First-principles data

With DFT-r2SCAN, we obtain for NaGdO2 in I41/amd a highest phonon frequency of 572 cm-1, a highest longitudinal phonon frequency at gamma of 551 cm-1, a mean phonon frequency of 266 cm-1, a Debye temperature of the mean phonon frequency of 511 K, a widest phonon gap of 0 cm-1 and a zero point energy of 49.5 meV/atom.

With r2SCAN+D3, we obtain for LiInS2 in Pna21 a volume of 22 Å³ per atom. In the lab, it shows a volume of 22.43 Å³/atom (diffraction).

Calculations on NaCeTe2 in R-3m with r2SCAN+rVV10 yield a mean Bader basin volume (Na) of 10.3 Å³, a mean Bader basin volume (Ce) of 22.8 Å³ and a mean Bader basin volume (Te) of 50.5 Å³.

With DFT-r2SCAN, we obtain for BiGaTeO6 in P312 a lowest optical phonon at the zone centre (negative if imaginary) of 102.1 cm⁻¹, a mean electronic relative permittivity of 4.659, a long-wavelength refractive index (mean over directions) of 2.158 and a birefringence (extraordinary less ordinary index) of 0.014.

Calculations on hexagonal indium nitride (+2.25% shear strain between [1-100] and [11-20]) with B3LYP yield a calculated band gap of 0.9 eV. In experiments on unstrained InN (P63mc), the band gap is 0.7 eV (300 K, direct).

With r2SCAN+rVV10, we obtain for CsTl3Mn2Sn2Te8 in P222 a density of 6.55 g/cm³, an energy above competing phases of 15 meV/atom and a cohesive energy of 3.09 eV/atom.

Calculations on TlAlOS in Pca21 with r2SCAN+rVV10 shifted to the HSE06 gap yield a refractive index at long wavelengths of 2.48, an electronic permittivity of 6.13, a refractive index at 589 nm of 2.70, a birefringence at long wavelengths of 0.109, a birefringence at 589 nm of 0.142 and an onset of direct absorption at 1 per μm of 3.00 eV.

With DFT-r2SCAN, we obtain for TiCrRuAl in F-43m a magnetisation of 0.62 T.

Calculations on LaAcPd2P2 in P-3m1 with DFT-HSE06 yield a calculated band gap of 0.0 eV.

With DFT-r2SCAN, we obtain for Tc2O3Br4 in C2/m a mean field temperature of 644 K and a magnon bandwidth of 216 meV.

With DFT-r2SCAN, we obtain for Cs2NaAsO4 in P21/m a vibrational free energy (50 K) of 51 meV/atom, a vibrational free energy (100 K) of 47 meV/atom, a vibrational free energy (200 K) of 28 meV/atom, a vibrational free energy (298 K) of 0.0 meV/atom, a vibrational free energy (600 K) of -123 meV/atom and a vibrational free energy (1000 K) of -342 meV/atom.

Calculations on LaPtIn in P-62m with DFT-r2SCAN yield an interband ε2 (3 eV) of 10 and an interband ε2 (5 eV) of 8.6.

With DFT-r2SCAN, we obtain for YCo2GeN in Cmcm a formation energy of -0.7 eV per atom.

With DFT-r2SCAN, we obtain for rosiaite-type lead metaantimonate (-4.5% biaxial strain in the (0001) plane) a calculated band gap of 3.2 eV. When unstrained PbSb2O6 (P-31m) is measured, the band gap is 3.54 eV (powder, UV-vis diffuse reflectance).

Calculations on Co4MnS8 in C2/m (at 300 K) with DFT-r2SCAN yield a frequency below which heat is carried (50%) of 80 cm-1 and a frequency below which heat is carried (90%) of 157 cm-1.

Calculations on ZnBe2Se3 in Cc (at 300 K) with DFT-r2SCAN yield a lattice thermal conductivity of 19 W/(m K), an isotopically pure lattice thermal conductivity of 21 W/(m K), a lattice thermal conductivity in 100 nm grains of 7.4 W/(m K), a lattice thermal diffusivity of 10 mm²/s, an isochoric heat capacity of 1.87 MJ/(m³ K) and a heat capacity weighted anharmonic linewidth percent of frequency of 0.55.

Calculations on MnCoPtGa in F-43m with DFT-r2SCAN yield an elastic constant (C11) of 231 GPa, an elastic constant (C12) of 156 GPa and an elastic constant (C44) of 112 GPa.

Calculations on Th4B2C5 in C2/m with DFT-r2SCAN yield a volume of 16 Å³ per atom.

With SevenNet-0 (machine-learned potential), we obtain for Hg2CuTi-type Mn2CoGe (-1.5% biaxial strain in the (001) plane) a volume of 12 Å³ per atom.

With DFT-r2SCAN, we obtain for Ti3Nb3Au2 in R32 a reflectance (450 nm) of 64 %, a reflectance (550 nm) of 65 %, a reflectance (633 nm) of 69 % and a reflectance (650 nm) of 69 %.

With r2SCAN+rVV10, we obtain for Ba4InI2Br in P2/m an electrons per atom (filled shells, I 5p) of 5.7, a band centre from the Fermi level (filled shells, I 5p) of -5.27 eV, an electrons per atom (filled shells, Br 4p) of 5.8 and a band centre from the Fermi level (filled shells, Br 4p) of -5.97 eV.

With DFT-HSE06, we obtain for KTlBr2 in R-3m a volume of 38 Å³ per atom.

With DFT-r2SCAN, we obtain for Pt9ZnSb2 in P4/mmm a quadrupole coupling size (Sb) of 28.2 MHz and a highest NQR line (Sb) of 8.46 MHz.

Calculations on TlBe2F5 in C2/c with DFT-r2SCAN yield a field gradient Vzz (Tl) of 9.35 ×10²¹ V/m², a field gradient's asymmetry (Tl) of 0.15, a field gradient Vzz (Be) of -0.33 ×10²¹ V/m², a field gradient's asymmetry (Be) of 0.03, a quadrupole coupling size (Be) of 0.416 MHz and a highest NQR line (Be) of 0.208 MHz.